perovskite CoKF3 in Pm-3m, cubic; r²SCAN+U; volume 13.4 Å³/atom; vs experimental value: volume = 13.49 Å³/atom (diffraction)